First-principles data

antifluorite sodium monoxide, 5 GPa by mBJ (remark: doubtful) -> hole conductivity effective mass (directional harmonic mean) 8.751 m_e
KHCl2 (space group Pnnm) by r2SCAN+rVV10 -> pressure coefficient of the mean refractive index 29.06 10⁻³ per GPa, maximum acousto-optic figure of merit M2 for longitudinal waves 27.18 10⁻¹⁵ s³/kg, largest Brillouin scattering figure of merit n⁷p²/ρv 386.4 10⁻⁹ m² s/kg
ThRuSi (space group P4/nmm) by DFT (r2SCAN) -> net magnetization 0.00 μB/atom
NaMn2CuP2 (space group I4mm) by DFT (r2SCAN) -> formation energy per atom -0.46 eV atom⁻¹
Mo2Pt4NiSi5 (space group Pm) by DFT (r2SCAN) -> density of states within about 0.4 eV of the Fermi energy 0.434 states/eV per atom
SrPd3 (space group Pm-3m) by DFT (PBE) -> calculated band gap Eg 0.00 eV
Ce2ScB4 (space group R-3m) by DFT (PBE) -> formation energy per atom -0.58 eV atom⁻¹
rock-salt ScS (space group Fm-3m), +2% biaxial strain in the (111) plane by PET-MAD-S 1.6 (machine-learned potential) -> V/N 18.1 Å3/atom [measured: unstrained ScS (Fm-3m): volume = 17.23 Å³/atom (diffraction)]
Mg2HgIn2Ga (space group Pm) by DFT (r2SCAN) -> density of states within about 0.4 eV of the Fermi energy 0.358 states/eV per atom
BPSe4 (space group I-4) by DFT (PBEsol) -> me* 0.84 m_e
Ba2MgSb2 (space group Ibam) by DFT (PBE) -> formation energy per atom -0.97 eV atom⁻¹
ThBe2Ge2 (space group P4/nmm) by DFT (r2SCAN) -> crystal density 8.02 g/cc, energy of cohesion 4.56 eV atom⁻¹, N(EF) 0.43 per eV per atom
YScAl2N4 (space group P4mm) by DFT (PBEsol) -> lowest optical phonon frequency at Γ (imaginary shown as negative) -196.7 cm⁻¹
ZnZrN2 (space group P63/mmc) by DFT (r2SCAN) -> formation energy per atom -1.02 eV atom⁻¹
Na2TeI2Cl4 (space group Pnnm) by r2SCAN+rVV10 -> calculated band gap Eg 1.76 eV
Y2UO6 (space group Immm) by r2SCAN+D4 -> formation energy per atom -3.79 eV atom⁻¹
C15 YRh2 by DFT (r2SCAN) -> density of states within about 0.2 eV of the Fermi energy 0.537 states/eV per atom, ħω_p (directional average) 3.701 eV, direction-averaged ρλ 16.54 10⁻¹⁶ Ω m²
LaPt3B (space group P4mm) by DFT (r2SCAN) -> RMS Fermi velocity vF,rms 8.44 10⁵ m/s
2H-LiTaS2 (space group P63/mmc) by r2SCAN+rVV10 -> crystal density 6.75 g/cc, signed distance to the hull of all other phases (positive above) -55 meV per atom, energy of cohesion 5.49 eV atom⁻¹
MnFeTaO6 (space group P-421m), transition: Néel by r2SCAN fit to orders, Monte Carlo -> Néel temperature TN from a fit to the energies of magnetic orderings 298 K
Lu2MnFeO6 (space group P21/c) by DFT (r2SCAN) -> crystal density 8.49 g/cc, energy of cohesion 6.24 eV atom⁻¹
hcp Mg (space group P63/mmc), at 2 GPa by DFT (PBE) (remark: without LO-TO splitting) -> highest optical phonon frequency at Γ 269 cm⁻¹ [measured: Mg (hcp, P63/mmc) at ambient pressure: highest zone-centre phonon = 7.23 THz (290 K, Γ3+ mode, from force-constant fit to measured phonon data)]
potassium yttrium double tungstate (space group C2/c) by DFT (r2SCAN) -> calculated minimum direct band gap 4.14 eV [measured: band gap = 4.3 eV (single crystal)]
ordered SnTe0.75S0.25 (space group Pm-3m) by PET-OMat-S (machine-learned potential) -> formation energy per atom -0.27 eV atom⁻¹
SrY2Te3Se3 (space group Pmmn) by r2SCAN+rVV10, from the optical spectrum -> plasma frequency ωp of the free electrons 5.12 eV
V3Re4Si (space group Im-3m) by PBEsol with the coupling to phonons -> γ 10.02 mJ/(mol K²)
Na2SO3 (space group P-3) by DFT (r2SCAN) -> V/N 13.0 Å3/atom [measured: volume = 13.10 Å³/atom (diffraction)]
BaBiO2I (space group Cmcm) by PET-OMAD, quasi-harmonic to first order (on a structure that the potential relaxed and DFT didn't) -> MLIP-predicted CLTE at T = 300 K, averaged over the three axes 19.9 ppm/°C, MLIP-predicted coefficient of thermal expansion αa at 300 K 29.3 ppm/°C, b-axis CTE at 300 K (ML potential) 10.4 ppm/°C, thermal expansion coefficient along the c axis at 300 K from a machine-learned potential 19.9 ppm/°C
BaBe4O5 (space group C2/m) by DFT (r2SCAN) -> crystal density 4.51 g/cc, signed distance to the hull of all other phases (positive above) 128 meV per atom, energy of cohesion 5.97 eV atom⁻¹
Ba3(BO3)2 (space group R-3c) by r2SCAN+rVV10 -> net magnetization 0.00 μB/atom
ScInAlN3 (space group P3m1) by r2SCAN+rVV10 (remark: doubtful) -> hole conductivity effective mass (directional harmonic mean) 0.704 m_e
NaZnP (space group F-43m) by PET-OMat-S (machine-learned potential) -> lowest optical phonon frequency at Γ (imaginary shown as negative) 161.3 cm⁻¹